PET-OMAD-S (machine-learned potential) predicts that hexagonal-diamond Ge has a mean linear thermal expansion coefficient at 300 K of 10.43 10⁻⁶/K, a mean Grüneisen parameter at 300 K of 1.146, a heat capacity at constant pressure at 300 K of 23.43 J/(mol K) and an entropy at 298.15 K of 33.28 J/(mol K). As measured, Ge (Fd-3m) has a linear thermal expansion coefficient of 6.1 10⁻⁶/K (273 to 373 K), a Grüneisen parameter of 0.785 (295 K, from compiled thermal expansion) and a standard entropy of 31.09 J/(mol K) (298.15 K, evaluated compilation). As measured, Ge (diamond, Fd-3m) has a heat capacity of 22.5 J/(mol K) (300 K).
PET-OMAD-S (machine-learned potential) gives CdCN2 in C2/m, #12 a mean linear thermal expansion coefficient at 300 K of 9.428 10⁻⁶/K, a mean Grüneisen parameter at 300 K of 1.078, a heat capacity at constant pressure at 300 K of 71.28 J/(mol K) and an entropy at 298.15 K of 86.72 J/(mol K).
PBEsol predicts that chalcopyrite CuAlSe2 in I-42d has a mean linear thermal expansion coefficient at 300 K of 6.565 10⁻⁶/K, a mean Grüneisen parameter at 300 K of 0.803, a heat capacity at constant pressure at 300 K of 92.20 J/(mol K) and an entropy at 298.15 K of 134.20 J/(mol K).
PBEsol gives B3 MgSe a mean linear thermal expansion coefficient at 300 K of 4.766 10⁻⁶/K, a mean Grüneisen parameter at 300 K of 0.472, a heat capacity at constant pressure at 300 K of 46.06 J/(mol K) and an entropy at 298.15 K of 66.22 J/(mol K). When MgSe (rock salt, Fm-3m) is measured, the heat capacity is 47.98 J/(mol K) (298 K) and the standard entropy is 62.76 J/(mol K) (298 K).
PBEsol predicts that antifluorite Mg2Ge has a mean linear thermal expansion coefficient at 300 K of 15.35 10⁻⁶/K, a mean Grüneisen parameter at 300 K of 1.371, a heat capacity at constant pressure at 300 K of 70.65 J/(mol K) and an entropy at 298.15 K of 89.04 J/(mol K). In experiments on it, the linear thermal expansion coefficient is 15 10⁻⁶/K (300 K, quoted from Chung et al.), the Grüneisen parameter is 1.38 (high-temperature value, thermal expansion), the heat capacity is 16.62 cal/(mol K) (298 K) and the standard entropy is 20.67 cal/(mol K) (298 K).
PBEsol predicts that zinc blende ZnO has a mean linear thermal expansion coefficient at 300 K of 3.492 10⁻⁶/K, a mean Grüneisen parameter at 300 K of 0.541, a heat capacity at constant pressure at 300 K of 40.24 J/(mol K) and an entropy at 298.15 K of 45.10 J/(mol K). Experimentally, ZnO (hexagonal, P63mc) has a linear thermal expansion coefficient of 4 10⁻⁶/K (single crystal, whisker) and a heat capacity of 40.2 J/(mol K) (single crystal). Experimentally, ZnO (wurtzite, P63mc) has a Grüneisen parameter of 0.806 (single crystal, 293 K, ultrasonic pulse). Experimentally, ZnO (zincite, P63mc) has a standard entropy of 43.64 J/(mol K) (298 K).
r2SCAN predicts that AlB2 in P6/mmm, #191 has a mean linear thermal expansion coefficient at 300 K of 9.443 10⁻⁶/K, a mean Grüneisen parameter at 300 K of 1.711, a heat capacity at constant pressure at 300 K of 48.03 J/(mol K) and an entropy at 298.15 K of 35.79 J/(mol K). When AlB2 (P6/mmm) is measured, the heat capacity is 43.64 J/(mol K) (AlB2 type) and the standard entropy is 34.73 J/(mol K) (298.15 K).
r2SCAN gives Nb4As3P in C2 a mean linear thermal expansion coefficient at 300 K of 6.180 10⁻⁶/K, a mean Grüneisen parameter at 300 K of 1.495, a heat capacity at constant pressure at 300 K of 181.92 J/(mol K) and an entropy at 298.15 K of 207.60 J/(mol K).
PBEsol predicts that MgCdSi2As4 in I-4 has a mean linear thermal expansion coefficient at 300 K of 3.974 10⁻⁶/K, a mean Grüneisen parameter at 300 K of 0.487, a heat capacity at constant pressure at 300 K of 180.24 J/(mol K) and an entropy at 298.15 K of 254.24 J/(mol K).
PET-OMAD-S (machine-learned potential) predicts that B2 RhSc in Pm-3m, #221 has a mean linear thermal expansion coefficient at 300 K of 10.12 10⁻⁶/K, a mean Grüneisen parameter at 300 K of 1.761, a heat capacity at constant pressure at 300 K of 47.50 J/(mol K) and an entropy at 298.15 K of 63.00 J/(mol K).
PET-OMAD-S (machine-learned potential) gives BiGa4Sb3 in P-43m, #215 a mean linear thermal expansion coefficient at 300 K of 5.320 10⁻⁶/K, a mean Grüneisen parameter at 300 K of 0.539, a heat capacity at constant pressure at 300 K of 192.00 J/(mol K) and an entropy at 298.15 K of 330.16 J/(mol K).
r2SCAN gives Al5Co4Si3 in P-43m, #215 a mean linear thermal expansion coefficient at 300 K of 9.293 10⁻⁶/K, a mean Grüneisen parameter at 300 K of 1.556, a heat capacity at constant pressure at 300 K of 272.3 J/(mol K) and an entropy at 298.15 K of 293.4 J/(mol K).